r2SCAN gives K3Li2PdF9 [P-3m1] a ΔEf of -2.62 eV atom⁻¹.
r2SCAN gives Ti2ZrPbO7 [P21/m, No. 11] (remark: doubtful: two programs disagree under PBEsol) a ΔEf of -3.10 eV atom⁻¹.
LDA predicts that MgB2SiN4 [I-42m, No. 121] (remark: doubtful: it includes the strain energy of another functional's geometry) has a ΔEf of -1.08 eV atom⁻¹.
SG4 predicts that PbSi6CGe6 [R3m, No. 160] (remark: doubtful: it includes the strain energy of another functional's geometry) has a ΔEf of 0.33 eV atom⁻¹.
r2SCAN+rVV10 predicts that C2H8AgN2O4Re [P-1, No. 2] has a ΔEf of -0.65 eV atom⁻¹.
LDA predicts that ferroelectric lithium tantalate [R3c, No. 161] (remark: doubtful: it includes the strain energy of another functional's geometry) has a ΔEf of -3.08 eV atom⁻¹. Experimentally, LiTaO3 (R3c) has a formation enthalpy of -1416 kJ/mol (rhombohedral, powder, 298 K, oxide melt solution calorimetry with thermochemical cycle).
r2SCAN gives CaScO4B [Pnma, No. 62] a ΔEf of -3.36 eV atom⁻¹.
r2SCAN gives Pd4RuV3 [Pmmm, No. 47] a ΔEf of -0.25 eV atom⁻¹.
PBEsol gives HgAgLiSiSe3Te [P1, No. 1] a ΔEf of -0.41 eV atom⁻¹.
TM gives SnInRhBa [R3m, No. 160] (remark: doubtful: it includes the strain energy of another functional's geometry) a ΔEf of -0.49 eV atom⁻¹.
HSE06 predicts that CuBGeS4 [I-4, No. 82] has a ΔEf of -0.43 eV atom⁻¹.
r2SCAN gives Rh3Ni3Cr2 [Pmmm, No. 47] a ΔEf of -0.06 eV atom⁻¹.
PBEsol gives CdAu5 [P-62m, No. 189] a ΔEf of -0.09 eV atom⁻¹.
r2SCAN predicts that Sc2Fe2Ba3As2O5 [I4/mmm, No. 139] has a ΔEf of -2.48 eV atom⁻¹.
B3LYP gives Hg9Mg7O16 [C2/m, No. 12] (ISPIN = 1) a ΔEf of -1.42 eV atom⁻¹.
r2SCAN predicts that Sr6CaZrB6O18 [R-3, No. 148] has a ΔEf of -3.13 eV atom⁻¹.
r2SCAN gives NaLiCuOF2 [Amm2] a ΔEf of -2.22 eV atom⁻¹.
r2SCAN+rVV10 gives LaYTeSe [R3m] a ΔEf of -1.91 eV atom⁻¹.
WC predicts that SnPdAg [F-43m, No. 216] has a ΔEf of -0.21 eV atom⁻¹.
r2SCAN gives CuPd6Sb [C2/m, No. 12] a ΔEf of -0.25 eV atom⁻¹.
r2SCAN+rVV10 predicts that GaLa3N [Imma, No. 74] has a ΔEf of -0.98 eV atom⁻¹.
PBEsol predicts that BiSc4Ag2AsSe4 [C222, No. 21] has a ΔEf of -0.78 eV atom⁻¹.
r2SCAN+SOC gives Sn2ZnZr [P4/mmm, No. 123] a ΔEf of -0.15 eV atom⁻¹.
HSE06 gives Ag3V [Pm-3m, No. 221] a ΔEf of 0.10 eV atom⁻¹.